DFT results

[r2SCAN meta-GGA] YPd₂Zn (space group P6₃/mmc) (remark: metallic, and in good metals electrons carry most of the heat): B/G ratio = 2.87, longitudinal elastic wave velocity (v_l) = 4.46 km/s, speed of sound (transverse waves) = 2.17 km/s, Debye-averaged speed of sound = 2.44 km/s, T_D = 275 K, minimum lattice thermal conductivity κ_min = 0.70 W/m-K
[r2SCAN meta-GGA] Sc₂SbO₂ (space group I4/mmm) (remark: metallic, and in good metals electrons carry most of the heat): B/G ratio = 2.59, longitudinal elastic wave velocity (v_l) = 5.33 km/s, speed of sound (transverse waves) = 2.69 km/s, Debye-averaged speed of sound = 3.02 km/s, T_D = 353 K, minimum lattice thermal conductivity κ_min = 0.92 W/m-K
[r2SCAN meta-GGA] PdPtCuGa (space group Pmmm) (remark: metallic, and in good metals electrons carry most of the heat): B/G ratio = 2.62, longitudinal elastic wave velocity (v_l) = 4.72 km/s, speed of sound (transverse waves) = 2.37 km/s, Debye-averaged speed of sound = 2.66 km/s, T_D = 330 K, minimum lattice thermal conductivity κ_min = 0.91 W/m-K
[r2SCAN+rVV10] C₁₈H₁₈Cl₂N₂O₂ (space group P-1): B/G ratio = 2.99, longitudinal elastic wave velocity (v_l) = 3.44 km/s, speed of sound (transverse waves) = 1.65 km/s, Debye-averaged speed of sound = 1.86 km/s, T_D = 261 K, minimum lattice thermal conductivity κ_min = 0.83 W/m-K
[r2SCAN meta-GGA] CoAs (space group P6₃/mmc) (remark: metallic, and in good metals electrons carry most of the heat): B/G ratio = 1.72, longitudinal elastic wave velocity (v_l) = 5.63 km/s, speed of sound (transverse waves) = 3.22 km/s, Debye-averaged speed of sound = 3.58 km/s, T_D = 447 K, minimum lattice thermal conductivity κ_min = 1.2 W/m-K [experimental value: CoAs (orthorhombic MnP-type, Pnma): Debye temperature 397 K (single crystal, calorimetric, heat capacity)]
[r2SCAN meta-GGA] Cs₃(NH₃)₄F₃ (space group I-43d): B/G ratio = 2.64, longitudinal elastic wave velocity (v_l) = 3.35 km/s, speed of sound (transverse waves) = 1.68 km/s, Debye-averaged speed of sound = 1.88 km/s, T_D = 243 K, minimum lattice thermal conductivity κ_min = 0.70 W/m-K
[r2SCAN meta-GGA] Mn6Ga2N (space group P4/mmm) (remark: metallic, and in good metals electrons carry most of the heat): B/G ratio = 1.46, longitudinal elastic wave velocity (v_l) = 5.05 km/s, speed of sound (transverse waves) = 3.02 km/s, Debye-averaged speed of sound = 3.34 km/s, T_D = 417 K, minimum lattice thermal conductivity κ_min = 1.1 W/m-K
[r2SCAN meta-GGA] CaNi₆P₄ (space group P-6m2) (remark: metallic, and in good metals electrons carry most of the heat): B/G ratio = 2.51, longitudinal elastic wave velocity (v_l) = 6.44 km/s, speed of sound (transverse waves) = 3.28 km/s, Debye-averaged speed of sound = 3.68 km/s, T_D = 476 K, minimum lattice thermal conductivity κ_min = 1.4 W/m-K
[r2SCAN meta-GGA] Sr₃N₂ (space group R-3c): B/G ratio = 2.15, longitudinal elastic wave velocity (v_l) = 4.69 km/s, speed of sound (transverse waves) = 2.51 km/s, Debye-averaged speed of sound = 2.81 km/s, T_D = 296 K, minimum lattice thermal conductivity κ_min = 0.68 W/m-K
[r2SCAN+rVV10] beta-AuSe (space group C2/m): B/G ratio = 2.70, longitudinal elastic wave velocity (v_l) = 2.24 km/s, speed of sound (transverse waves) = 1.12 km/s, Debye-averaged speed of sound = 1.25 km/s, T_D = 130 K, minimum lattice thermal conductivity κ_min = 0.30 W/m-K
[r2SCAN meta-GGA] RhIn₂ (space group P4/mmm) (remark: metallic, and in good metals electrons carry most of the heat): B/G ratio = 2.26, longitudinal elastic wave velocity (v_l) = 4.46 km/s, speed of sound (transverse waves) = 2.35 km/s, Debye-averaged speed of sound = 2.63 km/s, T_D = 283 K, minimum lattice thermal conductivity κ_min = 0.67 W/m-K
[r2SCAN+rVV10] BaSrNiCu (space group R3m) (remark: metallic, and in good metals electrons carry most of the heat): B/G ratio = 2.59, longitudinal elastic wave velocity (v_l) = 2.79 km/s, speed of sound (transverse waves) = 1.41 km/s, Debye-averaged speed of sound = 1.58 km/s, T_D = 149 K, minimum lattice thermal conductivity κ_min = 0.31 W/m-K
[r2SCAN+rVV10] BiInSn₂Te₄ (space group I-4m2) (remark: metallic, and in good metals electrons carry most of the heat): B/G ratio = 1.91, longitudinal elastic wave velocity (v_l) = 3.33 km/s, speed of sound (transverse waves) = 1.85 km/s, Debye-averaged speed of sound = 2.06 km/s, T_D = 194 K, minimum lattice thermal conductivity κ_min = 0.39 W/m-K
[r2SCAN meta-GGA] BaZn₆Si₂ (space group P4/mmm) (remark: metallic, and in good metals electrons carry most of the heat): B/G ratio = 1.57, longitudinal elastic wave velocity (v_l) = 4.26 km/s, speed of sound (transverse waves) = 2.50 km/s, Debye-averaged speed of sound = 2.77 km/s, T_D = 315 K, minimum lattice thermal conductivity κ_min = 0.75 W/m-K
[r2SCAN+rVV10] Bi₃AsTe₂ (space group C2/c) (remark: metallic, and in good metals electrons carry most of the heat): B/G ratio = 3.62, longitudinal elastic wave velocity (v_l) = 2.81 km/s, speed of sound (transverse waves) = 1.26 km/s, Debye-averaged speed of sound = 1.43 km/s, T_D = 135 K, minimum lattice thermal conductivity κ_min = 0.30 W/m-K
[r2SCAN meta-GGA] Cu₃Se₂S (space group Cmcm) (remark: metallic, and in good metals electrons carry most of the heat): B/G ratio = 3.28, longitudinal elastic wave velocity (v_l) = 4.38 km/s, speed of sound (transverse waves) = 2.04 km/s, Debye-averaged speed of sound = 2.29 km/s, T_D = 258 K, minimum lattice thermal conductivity κ_min = 0.67 W/m-K